The first ionization energy of Lu is 524 kJ/mol. The first ionization energy of the Pm atom is 539 kJ/mol.